Simulation summary

Task: estimate the PBEsol result for B20 PtAl [P213] (at 3 GPa).
Answer: lattice constant a 4.845 Å, density 12.97 g/cm³, mean distance to the nearest neighbour 2.585 Å, shortest distance from Al to its first shell of neighbours 2.585 Å, longest distance from Al to its first shell of neighbours 2.599 Å and change in volume -1.425 %
When PtAl (cubic, P213) at ambient pressure is measured, a = 4.85 Å. When PtAl (P213) at ambient pressure is measured, the density is 12.8 g/cm³ (X-ray).

Q: What does PBEsol give for tetragonal MgLa$_{2}$Ni$_{2}$ [P4/mbm]?
A: The lattice constant a is 7.490 Å and the lattice constant c is 3.862 Å.
When MgLa2Ni2 (P4/mbm) is measured, a = 7.654 Å (Mo2FeB2 type).

Q: What does PBEsol give for rhombohedral HfNbC$_{2}$ [R$\bar{3}$m]?
A: The lattice constant a is 3.195 Å, the lattice constant c is 15.70 Å, the density is 10.60 g/cm³ and the mean distance to the nearest neighbour is 2.250 Å.

Task: estimate the PBE+D3(BJ) result for trigonal ordered HfS$_{1.8}$Se$_{0.2}$ [P3m1].
Answer: lattice constant a 3.617 Å and lattice constant c 28.90 Å

Q: What does PBEsol give for cubic Be$_{2}$C [Fm$\bar{3}$m] (at 5 GPa)?
A: The lattice constant a is 4.277 Å, the density is 2.550 g/cm³, the mean distance to the nearest neighbour is 1.852 Å, the shortest distance from Be to its first shell of neighbours is 1.852 Å, the longest distance from Be to its first shell of neighbours is 1.852 Å and the change in volume is -2.290 %.
Experiment gives Be2C (CaF2 type, Fm-3m) at ambient pressure a = 4.35 Å. Experiment gives Be2C (Fm-3m) at ambient pressure a density of 2.42 g/cm³.

Task: estimate the PBEsol result for monoclinic In$_{5}$GaSb$_{6}$ [Pm] (+2.4% [010] uniaxial strain).
Answer: lattice constant a 7.810 Å, lattice constant b 4.694 Å, lattice constant c 11.12 Å, density 5.597 g/cm³, mean distance to the nearest neighbour 2.771 Å and shortest distance from In to its first shell of neighbours 2.803 Å

Task: estimate the PBEsol result for rocksalt CaS [Fm$\bar{3}$m] (+0.8% biaxial strain parallel to (111)).
Answer: lattice constant a 5.651 Å, density 2.656 g/cm³, mean distance to the nearest neighbour 2.825 Å, shortest distance from S to its first shell of neighbours 2.825 Å, longest distance from S to its first shell of neighbours 2.825 Å and strain normal to the (111) plane -0.587 %
Experiment gives unstrained CaS (Fm-3m) a = 5.695 Å (powder, 298 K). Experiment gives unstrained CaS (oldhamite, Fm-3m) a density of 2.59 g/cm³ (calculated from X-ray cell).

Task: estimate the r2SCAN result for wurtzite Si$_{0.5}$Ge$_{0.5}$.
Answer: lattice constant a 3.903 Å, lattice constant c 6.453 Å, density 3.929 g/cm³ and mean distance to the nearest neighbour 2.396 Å

Task: estimate the PBEsol result for delta-AuSn (at 4 GPa).
Answer: lattice constant a 4.273 Å, lattice constant c 5.477 Å, density 12.11 g/cm³, mean distance to the nearest neighbour 2.780 Å, shortest distance from Sn to its first shell of neighbours 2.821 Å and longest distance from Sn to its first shell of neighbours 2.821 Å
Experimentally, AuSn (δ, NiAs type, P63/mmc) at ambient pressure has a density of 11.74 g/cm³. Experimentally, AuSn (δ, P63/mmc) at ambient pressure has a = 4.323, c = 5.517 Å.

Task: estimate the PBEsol result for wurtzite AlN (-2% biaxial strain parallel to (0001)).
Answer: lattice constant a 3.058 Å, lattice constant c 5.055 Å, density 3.324 g/cm³, mean distance to the nearest neighbour 1.874 Å, shortest distance from Al to its first shell of neighbours 1.874 Å and longest distance from Al to its first shell of neighbours 1.900 Å
Measurements on unstrained AlN (2H, P63mc) find a = 3.114, c = 4.986 Å. Measurements on unstrained AlN (wurtzite, P63mc) find a density of 3.25 g/cm³ (300 K).

Task: estimate the r2SCAN result for a sheet of BiSbS3.
Answer: lattice constant a 3.931 Å, lattice constant b 7.223 Å and height between the outermost atoms 6.491 Å

Q: What does PBEsol give for β-Li$_{3}$PO$_{4}$?
A: The lattice constant a is 6.097 Å, the lattice constant b is 5.229 Å, the lattice constant c is 4.842 Å, the density is 2.491 g/cm³, the mean distance to the nearest neighbour is 1.693 Å and the mean distance from P to its 4 nearest neighbours is 1.554 Å.
Measurements on it find a = 6.13, c = 4.87 Å (powder X-ray diffraction, on the paper's own axes) and a density of 2.48 g/cm³ (lithiophosphate, X-ray).

Task: estimate the PBEsol result for hexagonal Li$_{3}$P.
Answer: lattice constant a 4.202 Å, lattice constant c 7.509 Å, density 1.498 g/cm³, mean distance to the nearest neighbour 2.458 Å, shortest distance from P to its first shell of neighbours 2.426 Å and longest distance from P to its first shell of neighbours 2.727 Å
When it is measured, a = 4.26, c = 7.58 Å (Na3As type) and the density is 1.43 g/cm³ (Na3As type, 298 K).

Q: What does PBEsol give for CuAu-ordered GaAlN2 [P-4m2] (+0.5% biaxial strain in the (001) plane)?
A: The lattice constant a is 3.159 Å, the lattice constant c is 4.400 Å, the density is 4.717 g/cm³, the mean distance to the nearest neighbour is 1.912 Å, the shortest distance from Ga to its first shell of neighbours is 1.952 Å and the longest distance from Ga to its first shell of neighbours is 1.952 Å.

Q: What does PBEsol give for tetragonal Zr$_{2}$Ag [I4/mmm] (+0.75% biaxial strain parallel to (001))?
A: The lattice constant a is 3.242 Å, the lattice constant c is 11.79 Å, the density is 7.783 g/cm³, the mean distance to the nearest neighbour is 2.985 Å, the shortest distance from Ag to its first shell of neighbours is 2.985 Å and the longest distance from Ag to its first shell of neighbours is 3.242 Å.
In experiments on unstrained Zr2Ag (C11b, I4/mmm), a = 3.253 Å.

Q: What does PBEsol give for tetragonal BaPbTi$_{2}$O$_{6}$ [P4/mmm]?
A: The lattice constant a is 3.955 Å, the lattice constant c is 7.896 Å, the density is 7.208 g/cm³, the mean distance to the nearest neighbour is 2.132 Å and the mean distance from Pb to its 12 nearest neighbours is 2.781 Å.